Simulation summary

monoclinic BaPdSc₂O₆ (space group P2₁/c); DFT-r2SCAN; calculated minimum direct energy gap 1.72 eV
triclinic C₁₃H₁₈N₄O₂S (space group P1̄); r²SCAN+rVV10; electron effective mass m_e* at 4° to [101] 6.2 m0; electron effective mass m_e* at 19° to [111̄] 8.0 m0; electron effective mass m_e* at 28° to [11̄1̄] 46 m0
monoclinic LiBa₂OsN₄ (space group P2₁/m); DFT-r2SCAN; unsigned on-site spin magnetic moment (Os, w/ SOC) 0.16 μB
chalcopyrite ZnSnN2 (space group I-42d); PBEsol+SOC; lowest optical phonon frequency at Γ (imaginary shown as negative) 136.6 cm^-1
monoclinic Ni₂P₂O₇ (nickel pyrophosphate) (space group C2/m), (110) facet, 9.9 Å thin film; DFT-r2SCAN (remark: not the ground state); E_vac − E_CBM 5.02 eV
hexagonal GdPdTl (space group P6̄2m); DFT-r2SCAN; stiffness coefficient c11 131 GPa; stiffness coefficient c12 73.9 GPa; stiffness coefficient c13 75.7 GPa; stiffness coefficient c33 100 GPa; stiffness coefficient c44 43.6 GPa
monoclinic KSbOSe (space group Cc); r²SCAN+rVV10; E_hull 41 meV atom⁻¹; atomization energy per atom 3.54 eV per atom; density 4.11 g/cm^3; formation energy with SOC -1.220 eV per atom
monoclinic BaGe₆ (space group P2₁/m), point defect Bᵢ⁰, 28-atom supercell; DFT-PBEsol; density of states within about 0.4 eV of the Fermi energy 0.333 states/eV per atom
triclinic CsSb₂S₄ (space group P1̄), holes; HSE06 with spin–orbit coupling; peak τ-scaled power factor σS²/τ at 300 K 8.6 ×10¹⁰ W/(m K² s); peak τ-scaled power factor σS²/τ at 600 K 18 ×10¹⁰ W/(m K² s)
(001) scheelite-type RbO₄I surface, 12.9 Å thin film; DFT-HSE06; surface ionization energy 9.00 eV
Ca2Pd2As (space group Immm); DFT-r2SCAN; stiffness coefficient c11 161 GPa; stiffness coefficient c12 72.0 GPa; stiffness coefficient c13 31.0 GPa; stiffness coefficient c22 161 GPa; stiffness coefficient c23 36.4 GPa; stiffness coefficient c33 120 GPa
orthorhombic HfGeTe₄ (space group Cmc2₁), T = 600 K; r²SCAN+rVV10; size of cubic forces relative to harmonic forces in per cent for classical thermal motion 26; percent 4-phonon contribution to τ⁻¹ of heat-carrying phonons 8; percentage contribution of tunneling to thermal conductivity 5
chalcopyrite silver gallium sulfide (space group I4̄2d); r²SCAN with spin–orbit coupling; ratio of electrical conductivity to relaxation time at 900 K without doping 0.00049 ×10¹⁸ per Ω m s
AlB2 (space group P6/mmm), (11-20) surface, 7.5 Å film; WC; density of states within about 0.2 eV of the Fermi energy 0.189 states/eV per atom
orthorhombic Ni₄Si (space group Cmmm); DFT (LDA); density of states within about 0.4 eV of the Fermi energy 1.098 states/eV per atom
tetragonal ScRh₂Si₂ (space group I4/mmm); DFT-PBEsol; intrinsic resistivity at 300 K 17.0 μΩ·cm
orthorhombic Ta₂Ni₃S₈ (space group Pbam), point defect Ni_Ta, under the most favorable growth conditions for the defect; r²SCAN with HSE06 band edges; energy of defect formation with the Fermi level at the gap centre 1.65 eV
La2MgNi (space group P4/mmm); DFT-r2SCAN; 450 nm reflectance 51 %; 550 nm reflectance 58 %; 633 nm reflectance 59 %; 650 nm reflectance 58 %
orthorhombic BaPb₃Te₄ (space group Cmmm); r²SCAN+rVV10, without spin-orbit coupling, averaged at 300 K, over all directions; ⟨m_h*⟩ 0.53 m0
trigonal PbRhIO₆ (space group P312); DFT-r2SCAN; CBM effective mass 0.69 m0
W₀.₅₈Ta₀.₃₇Y₀.₀₅ amorphous alloy; DFT-r2SCAN (remark: a learned potential made the glass; some cells are partly ordered; this method failed its lab check); total thermal conductivity at 300 K 5.53 W/(m K); κ_el(300 K) 4.98 W/(m K); phonon contribution to the thermal conductivity at 300 K 0.55 W/(m K)
monoclinic YPS₄ (yttrium thiophosphate) (space group P2₁/c); r²SCAN+rVV10; E_hull 11 meV atom⁻¹; atomization energy per atom 4.59 eV per atom; density 2.90 g/cm^3
triclinic C₅₂H₃₂N₆ (space group P1̄); SevenNet-0+D3(BJ) (machine-learned potential); volume per atom 10.1 Å^3/atom; vs measured: volume = 10.63 Å³/atom (295 K, diffraction)
tetragonal Ba₂UPuO₆ (space group I4/m); r²SCAN+U; NN U–O separation 2.16 angstrom; NN Pu–O separation 2.32 angstrom; NN Ba–O separation 2.78 angstrom
monoclinic LiCa₃Si₂N₅ (space group C2/c); r²SCAN with spin–orbit coupling; energy separation of the spin-split valence bands 0.00 meV; spin-splitting parameter α of the valence band 0.00 eV Å; conduction-band spin splitting 0.00 meV; coefficient α of the linear-in-k spin splitting in the conduction band 0.00 eV Å
(010) triclinic Sr₂Ni(SeO₃)₃ surface (space group P1̄), outermost layer O, subsurface SrSe, from the bulk band edges; DFT-HSE06; surface ionization energy 5.96 eV
a-Te₀.₄₈Ge₀.₂₅Sb₀.₂Si₀.₀₇; r²SCAN+rVV10 (remark: a learned potential made the glass); harmonic lattice specific heat C_V at 100 K 0.181 J/g·K; harmonic lattice specific heat C_V at 150 K 0.205 J/g·K; harmonic lattice specific heat C_V at 200 K 0.217 J/g·K; harmonic lattice specific heat C_V at 250 K 0.223 J/g·K; harmonic lattice specific heat C_V at 300 K 0.227 J/g·K; harmonic lattice specific heat C_V at 400 K 0.231 J/g·K
tetragonal CoGaAl (space group P4₂/mmc); MS2; density of states within about 0.2 eV of the Fermi energy 0.487 states/eV per atom
orthorhombic NiAl₂S₄ (space group Imma); DFT-r2SCAN; stiffness coefficient c44 21.7 GPa; stiffness coefficient c55 64.7 GPa; stiffness coefficient c66 28.5 GPa
cubic CoPdAu₆ (space group Fm3̄m), double counting: fixed, bands: r2scan, kelvin: 600; r²SCAN+DMFT at 600 K with a fixed double counting, paramagnetic; paramagnetic DMFT band gap 0.0 eV; DMFT long-time local moment along one axis in the paramagnetic state, maximum over sites 1.80 μB; maximum root-mean-square z component of the instantaneous local moment in DMFT 1.94 μB
tetragonal BaCdSbF (space group P4/nmm); HSEsol; calculated minimum direct energy gap 0.84 eV; calculated SOC-corrected band gap 0.60 eV; density 6.47 g/cm^3; signed distance to the hull of all other phases (positive above) -17 meV atom⁻¹
tetragonal MgHg₄STe₄ (space group I4̄m2), under biaxial strain of -0.75% in the (001) plane; DFT-PBEsol (remark: without LO-TO splitting); highest optical phonon frequency at Γ 271 cm^-1